Calculated properties

r2SCAN+rVV10 run on CrSbS₄ (C2/m) finished: cv at 298 K = 0.441 J/g·K
DFT-HSE06 run on CdGaAsS (R3m), Li_Cd (remark: further charges may be stable) finished: (0/-1) CTL above the VBM = 0.05 eV, (0/-1) CTL below the CBM = 1.34 eV
PET-OMat-S (machine-learned potential) run on ordered Mg₀.₅Zn₀.₅Se₀.₅Te₀.₅ (Cc) finished: incompressibility = 43 GPa
r2SCAN+rVV10 run on CsLi₂ScI₆ (R3̄) finished: EFG asymmetry parameter η at the Sc site = 0.00, Sc NQCC (absolute value) = 0.650 MHz, highest Sc NQR frequency = 0.139 MHz, Vzz at the I nucleus = 15.3 ×10²¹ V/m², EFG asymmetry parameter η at the I site = 0.04, I NQCC (absolute value) = 255 MHz
SevenNet-0 (machine-learned potential) run on ordered Zr₀.₇₅Hf₀.₂₅Sb₀.₅As₀.₅ (P6̄m2) finished: ΔEf = -0.9 eV atom⁻¹
DFT-HSE06 run on MnRh₆Ir (P4/mmm) finished: computed band gap = 0.0 eV
r2SCAN+rVV10 run on ZrSb (P6₃/mmc) finished: electronic density of states N(EF) with SO coupling = 0.65 per eV per atom
DFT-r2SCAN run on Y₂CBi (R3̄m) finished: occupied Bi 6p band centre relative to EF = -2.65 eV
DFT-r2SCAN run on In2Ga3Al2Sb7 (R3m) (remark: doubtful: the gap is so narrow that the bands may be crossed or inverted) finished: computed minimum direct energy gap = 0.134 eV
DFT-r2SCAN run on SmBi₂O₄Cl (P4/mmm), at 600 K finished: median group velocity vg of the heat carriers in the most thermally resistive direction = 1.1 km/s, median lifetime of heat-carrying phonons along the direction of lowest thermal conductivity = 11 ps
DFT-r2SCAN run on Y₃Ni₆Zn₅ (Immm) finished: hyperbolic bandwidth = 0.00 eV, average interband ε₂ between 800 and 2500 nm = 43
r2SCAN+rVV10 run on cubic Cu₃VSe₄ (100)/cubic Si (110) interface, lattice match 4 finished: shortest nearest-neighbour distance across the interface = 2.38 Å
HSE06+SOC run on GaSb-I, positive charge carriers (holes) finished: S at carrier concentration 1e+18 cm⁻³ and T = 300 K = 382 μV K⁻¹, S at carrier concentration 1e+19 cm⁻³ and T = 300 K = 194 μV K⁻¹, S at carrier concentration 1e+20 cm⁻³ and T = 300 K = 64 μV K⁻¹
DFT-r2SCAN run on ErCoSi₂ (Cmcm) finished: plasma frequency = 4.8 eV, vF,rms = 0.58 ×10⁶ m/s, logarithmic moment ωln of the Eliashberg function = 19 meV, root-mean-square phonon energy ħω_2 weighted by electron–phonon coupling = 25 meV, λ⟨ω²⟩ = 300 meV², energy below which phonons contribute 50% of the EPC constant λ = 17 meV
TASK run on Cs4RbAuO2Te (P4/mmm) finished: conduction-band effective mass = 1.01 m_0
r2SCAN+rVV10 run on Y5BiTe4 (I4/mmm) finished: R at λ = 450 nm = 23 %, R at λ = 550 nm = 19 %, R at λ = 633 nm = 23 %, R at λ = 650 nm = 24 %
rVV10 run on TaZrS₄ (P2/m), neutral v_S (next to 1 Ta and 2 Zr), 24-atom cell, from the pure elements finished: ΔEf = 3.3 eV
DFT-HSE06 run on CaIrO3-type MgGeO₃, Cr_Mg (remark: further charges may be stable) finished: (+2/+1) CTL above the VBM = 0.40 eV, (+2/+1) CTL below the CBM = 4.33 eV, (+1/0) CTL above the VBM = 3.55 eV, (+1/0) CTL below the CBM = 1.18 eV
DD-r2SCANH run on TiSiC2 (P3m1), at 9 GPa finished: computed minimum direct energy gap = 1.510 eV
DFT-r2SCAN run on Sc₉GaAl₂ (P4/mmm) finished: (ρλ)_max (worst transport axis) = 24.1 ×10⁻¹⁶ Ω m², spin polarization of the current = 23 %
DFT-r2SCAN run on Sc₂V₃Ge₄ (P2₁/c) finished: average Bader volume of Sc = 11.1 Å³, average Bader volume of V = 11.8 Å³, average Bader volume of Ge = 21.6 Å³
SCAN+rVV10 run on 1T-TiS2 (P-3m1) finished: mean atomic volume = 19 Å3/atom; vs experimental value: volume 18.96 Å³/atom (diffraction)
r2SCAN+U run on NaCu₄F₈ (C2/m) finished: nearest-neighbour bond length d(Cu–F) = 1.96 Å, nearest-neighbour bond length d(Na–F) = 2.34 Å
r2SCAN+rVV10 run on Ba₂SiS₄ (Pnma) finished: shear modulus G = 19 GPa, Young's modulus (Y) = 49 GPa
DFT-r2SCAN run on Bi₂CdSnS₅ (P3m1) finished: incompressibility = 29 GPa
DFT-r2SCAN run on Li₂ScAsSe₄ (P2/m) finished: Sc 3d electron count per atom (filled states) = 1.6, As 4s electron count per atom (filled states) = 1.9, As 4s-band center vs. VBM (occupied states) = -10.07 eV, As 4p electron count per atom (filled states) = 2.6, Se 4p electron count per atom (filled states) = 4.8, Se 4p-band center vs. VBM (occupied states) = -2.47 eV
r2SCAN+D3(BJ) run on NbTeBr₃ (P2/c), As_Te, 1 in 8 finished: substitution energy = 0.7 eV
HSE06+SOC run on ZnIn2Te4 (I-4), electrons finished: maximum S²σ/τ at room temperature = 9.7 ×10¹⁰ W/(m K² s), maximum S²σ/τ at 600 K = 34 ×10¹⁰ W/(m K² s), maximum S²σ/τ at 900 K = 62 ×10¹⁰ W/(m K² s)
DFT-PBEsol run on Nb2IrAl3 (P63/mmc), (10-10) surface finished: surface energy γ = 2.0 J m-2
r2SCAN+rVV10 run on La₆BiSe₅ (C2/m) finished: shear modulus G = 35.6 GPa, Young's modulus (Y) = 91.5 GPa, Poisson's coefficient ν = 0.28, theoretical density = 6.75 g/cc, bulk modulus B = 70.7 GPa, universal anisotropic index = 2.7
DFT-HSE06 run on Ba₃Nb₆Si₄O₂₆(101̄0) slab (P6̄2m), terminated by 2 O, with Ba beneath, from the bulk band edges finished: valence band maximum below the vacuum level = 8.5 eV
rVV10 run on AgMg4Zn (Cmmm) (remark: doubtful: the cell and its end members may not have kept one structure) finished: energy of mixing ΔE_mix (reference states: AgZn₅ and AgMg₅, both in space group P6̄2m) = -36.36 meV per atom